crocoite (lead(II) chromate) was studied in B3LYP, Reuss's bound, as under hydrostatic pressure, where its K_0 equals 23 GPa. When it is measured, the bulk modulus is 57 GPa (powder, 295 K, X-ray diffraction in a diamond cell).

Within r²SCAN+rVV10, C8H18BBr2NO2 (space group P-1) is found to have a K_0 of 10 GPa.

MgYAg2 (space group P4/mmm) was studied in PET-OMat-S (machine-learned potential), where its K_0 equals 57 GPa.

Within PET-OMAD-S (machine-learned potential), Be2Cd2SeTe3 (space group Fmm2) is found to have a K_0 of 51 GPa.

V3SiC2 (space group P6_3/mmc) was studied in DFT-r2SCAN, where its K_0 equals 237 GPa.

InGa2NAs2 (space group Imm2) was studied in DFT-PBEsol, where its K_0 equals 84 GPa.

cobaltous carbonate (space group Pnma) was studied in r²SCAN+U, where its K_0 equals 127 GPa. In experiments on CoCO3 (calcite structure, R-3c), the bulk modulus is 125 GPa (powder, 300 K, high-pressure energy-dispersive XRD).

Within DFT-r2SCAN, Sr15Cu8MgIr8O48 (space group P1) is found to have a K_0 of 130 GPa.

Zn3Fe2In4Te12 (space group I-42m) was studied in r²SCAN+rVV10, where its K_0 equals 32 GPa.

SrMn2(P2O7)2 (space group P-1) was studied in r²SCAN+U, where its K_0 equals 74 GPa.

La3Au7Ge4 (space group C2/m) was studied in DFT-r2SCAN, where its K_0 equals 102 GPa.

Within r²SCAN+rVV10, Ga4TeSe3 (space group P6_3mc) is found to have a K_0 of 30 GPa.

Within r²SCAN+rVV10, SrLa5Se8 (space group I-4) is found to have a K_0 of 66 GPa.

Within DFT-r2SCAN, Ti5In3 (space group Cmmm) is found to have a K_0 of 101 GPa.

ThCu2Zn2 (space group I4/mmm) was studied in DFT-r2SCAN, where its K_0 equals 104 GPa.

In6GaAlP8 (space group R3m) was studied in DFT-PBEsol, where its K_0 equals 70 GPa.

Within DFT-r2SCAN, Ca5Ga6O14 (space group Cmc2_1) is found to have a K_0 of 106 GPa.

BaHfTa2O8 (space group P-3m1) was studied in CHGNet 0.3.0 (machine-learned potential), where its K_0 equals 48 GPa.

Within r²SCAN+U, Li8CoO6 (space group P6_3cm) is found to have a K_0 of 80 GPa.

Within DFT-r2SCAN, Ca5Zn2Sb (space group I4/mcm) is found to have a K_0 of 33 GPa.

Within MACE-MPA-0 (machine-learned potential), Ni3Ag3Ga2 (space group Pmmm) (on the lattice of Ni3Cu3Ga2) is found to have a K_0 of 304 GPa.

Mo4Ir (space group I4/m) was studied in DFT-HSE06, where its K_0 equals 301 GPa.

SbGeSi6 (space group R3) was studied in DFT-PBEsol, where its K_0 equals 72 GPa.

Within DFT-PBEsol, LiScSe2 (space group P-3m1) is found to have a K_0 of 49 GPa.

Sc2ZnN (space group Cmcm) was studied in MACE-MPA-0 (machine-learned potential), where its K_0 equals 99 GPa.

CaHoNi2As2 (space group P6_3/mmc) was studied in DFT-r2SCAN, where its K_0 equals 97 GPa.

Within DFT-r2SCAN, Ag2CuAuF6 (space group P-1) is found to have a K_0 of 56 GPa.

BaZn2V2O8 (space group R-3) was studied in DFT-r2SCAN, where its K_0 equals 77 GPa.

Mn2Pd3Au6 (space group C2/m) was studied in DFT-r2SCAN, where its K_0 equals 153 GPa.

Within DFT-r2SCAN, Y6RhAg5 (space group Cmmm) is found to have a K_0 of 77 GPa.

LaMn2O6 (space group P-31m) was studied in DFT-PBEsol, where its K_0 equals 156 GPa.

HfSnS2 (space group R-3m) was studied in DFT-r2SCAN, where its K_0 equals 55 GPa.